DFT results

Task: estimate the r2SCAN+rVV10 result for Ga2GeAt6 (space group R3).
Answer: mean atomic volume 40 Å³ per atom

Task: estimate the r2SCAN result for Ti3Si5C8 (space group P3m1) (under biaxial strain of +1% in the (11-20) plane).
Answer: mean atomic volume 12 Å³ per atom

Q: What does PBEsol give for PbO (space group Imm2) (under biaxial strain of +0.8% in the (001) plane)?
A: The mean atomic volume is 19 Å³ per atom.
Measurements on unstrained PbO (P4/nmm) find a volume of 19.64 Å³/atom (2 K, diffraction).

Q: What does PBEsol give for KAlO2 (space group P6_3/mmc)?
A: The mean atomic volume is 11 Å³ per atom.
In the lab, KAlO2 (Pbca) shows a volume of 14.35 Å³/atom (300 K, diffraction).

Q: What does r2SCAN+U give for LaNi2O4 (space group C2/c)?
A: The mean atomic volume is 12 Å³ per atom.

Task: estimate the N12 result for HfAgZn4 (space group P4/mmm).
Answer: mean atomic volume 16 Å³ per atom

Q: What does HSE06 give for Ag2HgGeSe2Te2 (space group Fmm2) (under uniaxial strain of -3% in the [100] direction)?
A: The mean atomic volume is 29 Å³ per atom.

Task: estimate the r2SCAN+rVV10 result for MnCu4C2S2 (space group P1).
Answer: mean atomic volume 14 Å³ per atom